Compound; Space group; Case; Theory; Remark; Result; expt.
lithium trifluoroberyllate; R-3c; -; PBE0; -; calculated bandgap 11.17 eV; -
Rh1 Sc1 Si1; Pnma; -; r2SCAN+rVV10, for the best-conducting or the mean polarisation; -; lowest plasmon energy (best-conducting or mean polarization) 18.30 eV; -
Be8 S3 Se5; I-4m2; -; PET-MAD-S 1.6+D3(BJ) (machine-learned potential); -; cell volume per atom 15.9 Å³ per atom; -
Ge1 N2 Sn1 Sr3; P21/m; -; r2SCAN+rVV10; -; formation energy from the elements -0.83 eV atom⁻¹; -
Pt4GeSi3; Pm; +2% uniaxial strain along [100]; DFT (PBEsol); -; cell volume per atom 15.3 Å³ per atom; -
Ga3 In1 Sb4; P-4m2; -; PET-MAD-S 1.6 (machine-learned potential); -; minimum optical phonon frequency ω_min at the Γ point (imaginary modes negative) 43.84 cm^-1; -
Cu1 Ge1 Li2; F-43m; -; PET-OMat-S (machine-learned potential); -; formation energy from the elements -0.34 eV atom⁻¹; -
Au1 Cu1 Sn2; P-3m1; -; revPBE; -; minimum optical phonon frequency ω_min at the Γ point (imaginary modes negative) 82.12 cm^-1; -
C4 K2 Mg1; P42/nnm; -; r2SCAN meta-GGA; -; net spin moment 0.00 Bohr magnetons per atom; -
IrAg; P-6m2; on the lattice of IrCu; DFT (PBEsol); -; "c-axis ρe-ph at 300 K 13.65 μΩ-cm; 300 K electron mean free path 5.553 nm"; -
rock-salt hafnium nitride; -; uniaxial strain ε = +1% along [001]; DFT (PBEsol); -; "minimum optical phonon frequency ω_min at the Γ point (imaginary modes negative) 474.5 cm^-1; phonon-induced electrical resistivity parallel to the basal plane at 300 K 11.13 μΩ-cm; c-axis ρe-ph at 300 K 12.54 μΩ-cm; λ 0.738; 300 K electron mean free path 5.836 nm"; unstrained HfN (Fm-3m): resistivity = 33 μΩ cm (295 K, handbook value), resistivity = 32 μΩ cm (300 K)
ZnBe4Se5; Imm2; temperature: 300, bands: hse06, carriers: holes, doping: 19; r2SCAN's bands fitted to HSE06's (with spin-orbit coupling); -; HSE06+SOC band gap of the bands used 3.25 eV; -
F6 Mn1 Pd1; R-3; -; r2SCAN meta-GGA; -; "maximum local magnetic moment 2.37 μ_B; saturation magnetisation μ_0M_s 0.12 T; magnetic energy difference ΔE = E_other − EFM (lowest-energy other order) -16.2 meV per magnetic atom"; -
chalcopyrite AgInS2; I-42d; -; r2SCAN+rVV10; -; "density 4.91 g/cm^3; decomposition energy ΔEd (compound minus competing phases) -10 meV/atom; cohesive energy Ec 3.55 eV atom⁻¹"; density = 5 g/cm³ (chalcopyrite, low-temperature form)
Ca in 250 nm of Ga18In18N36, doped to 1e17 cm⁻³; -; -; VASP (PBE+U); -; "defect level above the VBM 0.5029 eV; VOC 1.31 V; solar cell efficiency 11.2 %"; -
Nb3 Os2 Re3 Ta1; I4mm; -; r2SCAN meta-GGA; -; calculated bandgap 0.00 eV; -
Cl6 Li2 Ni1; P-31m; -; r2SCAN+rVV10; -; formation energy from the elements -1.19 eV atom⁻¹; -
ZrTeI; P3m1; -; vdW-DF3-opt2; -; net spin moment 0.00 Bohr magnetons per atom; -
breithauptite (nickel antimonide); P63/mmc; -; phonons alone in r2SCAN, at 300 K; -; electron MFP at 300 K from r²SCAN 13.0 nm; -
Al1 Cd2 Li1 S4; I-42m; -; HSEsol; -; "calculated direct gap Eg^dir 3.37 eV; density 3.66 g/cm^3; decomposition energy ΔEd (compound minus competing phases) 3 meV/atom"; -
Ag1 Rh2 Ru1; P3m1; -; DFT (PBEsol); -; "density of states N(E) averaged over approximately EF ± 0.2 eV 1.341 states/eV per atom; Fermi velocity averaged over the Fermi surface 3.011 10⁵ m/s; direction-averaged Drude plasma frequency 5.834 eV; ωp (basal plane) 6.450 eV; c-axis unscreened plasma energy 4.348 eV; mean ρ0 × λ over crystal directions 6.383 10⁻¹⁶ Ω m²"; -
Sb dissolved in Rh at 360°C under +0.6 GPa; -; -; our DFT code (LDA); positive pressure is hydrostatic tension; "solute–vacancy binding energy 0.396 eV; energy barrier for exchange 0.881 eV; Ω_rel of the solute 5.41 Å^3; base-10 logarithm of the solute diffusivity D in cm²/s -28.44"; -
copper bismuth oxide; I4cm; -; r2SCAN meta-GGA; -; cell volume per atom 15.5 Å³ per atom; Bi2CuO4 (P4/ncc): volume = 14.96 Å³/atom (2 K, diffraction)
Al1 As2 In2 P1; I-4m2; -; PET-OMAD-S (machine-learned potential); -; K0 62 GPa; -
NbW3Se8; Pmm2; neutral Se vacancy (site 1 of 4), 24-atom cell; r2SCAN+D3(BJ); -; density of states N(E) averaged over approximately EF ± 0.4 eV 0.172 states/eV per atom; -
Be8 P8 Sc3; P-3m1; -; phonons alone in PBEsol, at 300 K; -; electron MFP at 300 K 10.3 nm; -
NiZnAs; F-43m; -; r2SCAN meta-GGA; -; net spin moment 0.00 Bohr magnetons per atom; -
Cs1 Hf3 N5 Zr1; R3m; -; r2SCAN+rVV10; -; "density 10.03 g/cm^3; decomposition energy ΔEd (compound minus competing phases) 29 meV/atom; cohesive energy Ec 6.82 eV atom⁻¹; density of states at the Fermi level 0.06 per eV per atom"; -
I1 Mg2 Sb1; R-3m; -; r2SCAN+rVV10; -; "density 4.34 g/cm^3; decomposition energy ΔEd (compound minus competing phases) 110 meV/atom; cohesive energy Ec 2.63 eV atom⁻¹"; -
D023-ZrGa3; I4/mmm; -; linear response in r2SCAN; -; electron-phonon coupling parameter λel-ph 0.27; -
CsCl-type MgPd; Pm-3m; +2% biaxial strain in the (001) plane; MS2; doubtful; "Fermi velocity averaged over the Fermi surface 7.379 10⁵ m/s; E_strained − E_unstrained -6.490 meV/atom"; -
GaAlN2; P4/mmm; -; DFT (PBEsol); -; cell volume per atom 8.9 Å³ per atom; -